{"formula": "rock-salt TbS", "xc": "DFT (r2SCAN)", "vibrational contribution to the entropy at 50 K [J/(mol K)]": 8.8, "vibrational contribution to the entropy at 100 K [J/(mol K)]": 24.4, "vibrational contribution to the entropy at 200 K [J/(mol K)]": 49.6, "vibrational contribution to the entropy at 298 K [J/(mol K)]": 67.2, "vibrational contribution to the entropy at 600 K [J/(mol K)]": 100.6, "vibrational contribution to the entropy at 1000 K [J/(mol K)]": 125.8}
{"formula": "GaCo2Ho6", "sg": "Immm, No. 71", "xc": "DFT (r2SCAN)", "ΔE_hull [meV/atom]": 16, "DOS at the Fermi level [per eV per atom]": 0.66, "γ_band [mJ/(mol K²)]": 14.04, "mass density [g/cm3]": 9.18, "total moment (4f moments not included) [μB per formula unit]": 0.00}
{"formula": "IrTiGe", "sg": "P63/mmc, No. 194", "xc": "PBEsol+DMFT", "electronic specific-heat coefficient γ [mJ/(mol K²)]": 4.395}
{"formula": "Zn3CuLa4", "sg": "P4/mmm, No. 123", "xc": "DFT (r2SCAN)", "ΔE_hull [meV/atom]": 14, "cohesion energy [eV atom⁻¹]": 3.28, "DOS at the Fermi level [per eV per atom]": 0.96, "γ_band [mJ/(mol K²)]": 18.08, "mass density [g/cm3]": 6.53}
{"formula": "AlCo", "sg": "R-3m, No. 166", "xc": "PET-OMAD-S (machine-learned potential)", "mean coefficient of linear thermal expansion at T = 300 K [10⁻⁶/K]": 9.592, "Grüneisen constant γ at 300 K": 1.636, "C_p(300 K) [J/(mol K)]": 43.48, "absolute entropy at 298.15 K [J/(mol K)]": 42.36, "observed": "AlCo (cubic, Pm-3m): standard entropy 54.4 J/(mol K) (298 K)"}
{"formula": "Sn2PtNiLa", "sg": "P21/m, No. 11", "xc": "DFT (r2SCAN)", "ΔE_hull [meV/atom]": 3, "cohesion energy [eV atom⁻¹]": 4.95, "DOS at the Fermi level [per eV per atom]": 0.54, "γ_band [mJ/(mol K²)]": 6.35, "mass density [g/cm3]": 9.70, "E_form (SOC) [eV atom⁻¹]": -0.783}
{"formula": "SrPtAs", "sg": "P63/mmc", "xc": "DFT (r2SCAN)", "ΔE_hull [meV/atom]": 15, "cohesion energy [eV atom⁻¹]": 4.60, "DOS at the Fermi level [per eV per atom]": 0.63, "γ_band [mJ/(mol K²)]": 4.44, "mass density [g/cm3]": 8.36, "E_form (SOC) [eV atom⁻¹]": -1.123, "observed": "Sommerfeld coefficient 7.32 mJ/(mol K²)"}
{"formula": "Sn3InI8", "sg": "R-3m, No. 166", "xc": "r²SCAN+rVV10", "ΔE_hull [meV/atom]": 34, "cohesion energy [eV atom⁻¹]": 2.56, "DOS at the Fermi level [per eV per atom]": 0.11, "γ_band [mJ/(mol K²)]": 3.1, "mass density [g/cm3]": 5.12, "E_form (SOC) [eV atom⁻¹]": -0.487}
{"formula": "Al5IrFe4", "sg": "P4/mmm, No. 123", "case": "ε_biax = +0.8% in the (001) plane", "xc": "PBEsol+DMFT", "electronic specific-heat coefficient γ [mJ/(mol K²)]": 47.42}
{"formula": "Cu3MgO6H6Cl2", "sg": "P-3m1, No. 164", "xc": "r²SCAN+rVV10", "C_v(50 K) [J/(mol K)]": 50, "C_v(100 K) [J/(mol K)]": 117, "C_v(200 K) [J/(mol K)]": 216, "C_v(298 K) [J/(mol K)]": 277, "C_v(600 K) [J/(mol K)]": 356, "C_v(1000 K) [J/(mol K)]": 391}
{"formula": "amorphous Sn0.52In0.38Zn0.1O1.71", "xc": "r²SCAN+rVV10", "remark": "a learned potential made the glass", "S_vib(300 K) [k_B per atom]": 2.54, "E_ZPE [meV/atom]": 64.7}
{"formula": "AlPtMgLa", "sg": "C2/m, No. 12", "xc": "DFT (r2SCAN)", "ΔE_hull [meV/atom]": 29, "cohesion energy [eV atom⁻¹]": 4.59, "DOS at the Fermi level [per eV per atom]": 0.57, "γ_band [mJ/(mol K²)]": 5.40, "mass density [g/cm3]": 7.15, "E_form (SOC) [eV atom⁻¹]": -0.851}
{"formula": "MgEuSr2Si2O8", "sg": "P21/c, No. 14", "xc": "harmonic phonons (r²SCAN, with PBEsol+U's Born charges)", "upper bound over lower bound of the lowest forbidden phonon frequency range (DFT-r2SCAN, 1 if there is none)": 1.1, "vibrational zero-point energy at the r²SCAN level [meV/atom]": 72.6, "lattice vibrational entropy (r2SCAN, T = 298 K) [J/(mol K)]": 291, "constant-volume heat capacity at 298 K (r2SCAN, harmonic approximation) [J/(mol K)]": 256}
{"formula": "AuBe5-type Pt5U", "xc": "DFT (r2SCAN)", "ΔE_hull [meV/atom]": 0.0, "cohesion energy [eV atom⁻¹]": 6.27, "DOS at the Fermi level [per eV per atom]": 0.63, "γ_band [mJ/(mol K²)]": 8.94, "mass density [g/cm3]": 19.29, "E_form (SOC) [eV atom⁻¹]": -0.621, "observed": "Sommerfeld coefficient 93 mJ/(mol K²) (AuBe5 type, C15b)"}
{"formula": "SrRu2Si2", "sg": "Fddd", "xc": "DFT (r2SCAN)", "ΔE_hull [meV/atom]": 0.0, "cohesion energy [eV atom⁻¹]": 5.50, "DOS at the Fermi level [per eV per atom]": 0.21, "γ_band [mJ/(mol K²)]": 2.45, "mass density [g/cm3]": 5.95}
{"formula": "CuNiCa2", "sg": "Amm2, No. 38", "xc": "DFT (r2SCAN)", "ΔE_hull [meV/atom]": 30, "cohesion energy [eV atom⁻¹]": 3.26, "DOS at the Fermi level [per eV per atom]": 0.41, "γ_band [mJ/(mol K²)]": 3.88, "mass density [g/cm3]": 3.74}
{"formula": "CaRh6Ge4", "sg": "P-6m2", "xc": "DFT (r2SCAN)", "ΔE_hull [meV/atom]": 0.0, "cohesion energy [eV atom⁻¹]": 5.27, "DOS at the Fermi level [per eV per atom]": 0.39, "γ_band [mJ/(mol K²)]": 10.0, "mass density [g/cm3]": 9.29}
{"formula": "Pd7Y3Ge4", "sg": "C2/m, No. 12", "xc": "DFT (r2SCAN)", "cohesion energy [eV atom⁻¹]": 4.92, "DOS at the Fermi level [per eV per atom]": 0.49, "γ_band [mJ/(mol K²)]": 16.2, "mass density [g/cm3]": 8.71}
{"formula": "Sn3Ir4MgSr2", "sg": "P-4m2, No. 115", "xc": "DFT (r2SCAN)", "ΔE_hull [meV/atom]": 25, "cohesion energy [eV atom⁻¹]": 4.87, "DOS at the Fermi level [per eV per atom]": 0.38, "γ_band [mJ/(mol K²)]": 8.9, "mass density [g/cm3]": 10.1, "E_form (SOC) [eV atom⁻¹]": -0.490}
{"formula": "ZnPd6Zr", "sg": "P4/mmm, No. 123", "xc": "DFT (r2SCAN)", "ΔE_hull [meV/atom]": 10, "cohesion energy [eV atom⁻¹]": 4.59, "DOS at the Fermi level [per eV per atom]": 0.52, "γ_band [mJ/(mol K²)]": 9.84, "mass density [g/cm3]": 10.77}
{"formula": "Sc2BiO", "sg": "P4/nmm", "xc": "r²SCAN+rVV10, harmonic, at constant volume", "constant-volume heat capacity at 298 K (r2SCAN, harmonic approximation) [J/(mol K)]": 88.8}
{"formula": "WNb4Ta", "sg": "C2/m, No. 12", "xc": "PBEsol+DMFT", "electronic specific-heat coefficient γ [mJ/(mol K²)]": 18.084}
{"formula": "amorphous Ta90Pb10 oxide", "xc": "r²SCAN+rVV10", "remark": "a learned potential made the glass", "S_vib(300 K) [k_B per atom]": 2.59, "E_ZPE [meV/atom]": 69.6}
{"formula": "Cu5YBa2S6", "sg": "C2/m, No. 12", "xc": "DFT (r2SCAN)", "C_v(50 K) [J/(mol K)]": 118, "C_v(100 K) [J/(mol K)]": 224, "C_v(200 K) [J/(mol K)]": 304, "C_v(298 K) [J/(mol K)]": 328, "C_v(600 K) [J/(mol K)]": 343, "C_v(1000 K) [J/(mol K)]": 347}
{"formula": "NiLaSb2", "sg": "P4/nmm, No. 129", "case": "(110) plane strained biaxially by +1%, remaining dimensions unchanged", "xc": "PBEsol+DMFT", "electronic specific-heat coefficient γ [mJ/(mol K²)]": 7.056}
{"formula": "Ti2ZrVGe2", "sg": "P-4m2", "case": "-0.5% biaxial strain in the (001) plane", "xc": "PBEsol+DMFT", "electronic specific-heat coefficient γ [mJ/(mol K²)]": 18.300}
{"formula": "Ta2C", "sg": "Pbcn, No. 60", "xc": "DFT (r2SCAN)", "ΔE_hull [meV/atom]": 51, "cohesion energy [eV atom⁻¹]": 8.49, "DOS at the Fermi level [per eV per atom]": 0.28, "γ_band [mJ/(mol K²)]": 1.95, "mass density [g/cm3]": 15.02, "E_form (SOC) [eV atom⁻¹]": -0.659, "observed": "Ta2C (cph metal sublattice): formation enthalpy -210 kJ/mol, or -0.72 eV/atom (298 K); Ta2C (hexagonal): cohesive energy 8.58 eV per atom (atomization energy from thermochemical data at 298 K), density 15 g/cm³"}
{"formula": "Sn7Ce3", "sg": "Cmmm, No. 65", "xc": "DFT (r2SCAN)", "ΔE_hull [meV/atom]": 0.0, "cohesion energy [eV atom⁻¹]": 4.10, "DOS at the Fermi level [per eV per atom]": 0.58, "γ_band [mJ/(mol K²)]": 13.7, "mass density [g/cm3]": 7.56, "observed": "Sommerfeld coefficient 309 mJ/(mol K²) (Sn7Ce3 type, low-temperature value, magnetically ordered state)"}
{"formula": "NiFeNb6", "sg": "I4/mmm, No. 139", "xc": "DFT (r2SCAN)", "ΔE_hull [meV/atom]": 101, "cohesion energy [eV atom⁻¹]": 5.96, "DOS at the Fermi level [per eV per atom]": 0.84, "γ_band [mJ/(mol K²)]": 15.92, "mass density [g/cm3]": 8.53}
{"formula": "RhNi3Si4", "sg": "Pm, No. 6", "xc": "PBEsol+DMFT at 600 K with a fixed double counting", "proportion of states on the magnetic ions at the poorer edge of the DMFT band gap, defined as 0 if the gap is absent or set by a broad band [%]": 0.00, "electronic heat capacity coefficient by DMFT [mJ/(mol K²)]": 4.8}
{"formula": "TiGeSb", "sg": "P4/nmm, No. 129", "xc": "DFT (r2SCAN)", "ΔE_hull [meV/atom]": 0.0, "cohesion energy [eV atom⁻¹]": 4.15, "DOS at the Fermi level [per eV per atom]": 0.41, "γ_band [mJ/(mol K²)]": 2.91, "mass density [g/cm3]": 7.13, "E_form (SOC) [eV atom⁻¹]": -0.443}
{"formula": "Ti3SiO", "sg": "Cmcm, No. 63", "xc": "PBEsol+DMFT", "electronic specific-heat coefficient γ [mJ/(mol K²)]": 5.990}